Simulation summary

formula, symmetry, system, expt., method, remark, result
Ir3Si2, P-6m2, "double counting: fixed, bands: r2scan, kelvin: 600", -, r2SCAN+DMFT at 600 K with a fixed double counting, -, "magnetic ions' share of the states at the poorer edge of the gap by DMFT, taken as 0 if there is no gap or a wide band sets it 0.00 %"
Mn5Sn(PO4)6, P1, -, -, DFT-HSE06, -, sizes of the largest moments within atomic spheres (Mn) 4.29 μB
Cs2OsS4, P21/m, -, -, r2SCAN+rVV10, -, hole mass (at 10° from the normal to the ab plane) 7.5 m_e; hole mass (along b) 18 m_e; hole mass (at 10° from a) 22 m_e
Cs6InAs3, P21/m, -, volume 39.83 Å³/atom (diffraction), r2SCAN+rVV10, -, volume 39 Å³ per atom
Na2Hg(HF2)F4, Pnnm, -, -, DFT-r2SCAN, -, electron effective mass 20.00 electron masses
Ba4Ni4SiGe7, Cm, -, -, DFT-HSE06, -, calculated band gap 0.0 eV
cristobalite-type BAsO4, -, negative charge carriers (e⁻), -, HSE06 + spin-orbit coupling, -, Seebeck coefficient at 300 K (doping 1e+18 per cm³) -435 μV/K; Seebeck coefficient at 300 K (doping 1e+19 per cm³) -242 μV/K; Seebeck coefficient at 300 K (doping 1e+20 per cm³) -85 μV/K; Seebeck coefficient at 300 K (doping 1e+21 per cm³) -21 μV/K
Co6BGe2, P-62m, -, -, vdW-DF-cx, doubtful: it includes the strain energy of another functional's geometry, formation energy -0.2 eV per atom
CsGdP4O12, P21/c, -, -, DFT-r2SCAN, -, rms displacement along one axis at 298 K (Cs) 0.131 Å; rms displacement along one axis at 298 K (Gd) 0.072 Å; rms displacement along one axis at 298 K (P) 0.076 Å; rms displacement along one axis at 298 K (O) 0.101 Å
ZrTiRh, Imma, -, -, DFT-r2SCAN, -, mean Bader basin volume (Zr) 16.0 Å³; mean Bader basin volume (Ti) 12.9 Å³; mean Bader basin volume (Rh) 23.5 Å³
BaSi7N10, Pc, -, -, DFT-r2SCAN, -, rms displacement along one axis at 298 K (Ba) 0.110 Å; rms displacement along one axis at 298 K (Si) 0.053 Å; rms displacement along one axis at 298 K (N) 0.067 Å
cubic Cu3TaS4(100)/antiperovskite K3OI(100) stack, -, -, -, r2SCAN+rVV10, -, shortest distance across 1.80 Å
Ca2Zn3Ga4Al, P-4m2, -, -, DFT-r2SCAN, -, interband ε2 (0.5 eV) 31; interband ε2 (0.75 eV) 24; interband ε2 (1 eV) 17; interband ε2 (1.25 eV) 14; interband ε2 (1.5 eV) 18; interband ε2 (2 eV) 26
TiNbC, R-3m, -, -, SG4, -, volume 13 Å³ per atom
Ag2SnSeS2, Cmc21, -, -, DFT-r2SCAN, -, electronic permittivity by r2SCAN 8.67
NaLuF4, P4/nbm, -, -, DFT-r2SCAN, -, formation energy -3.9 eV per atom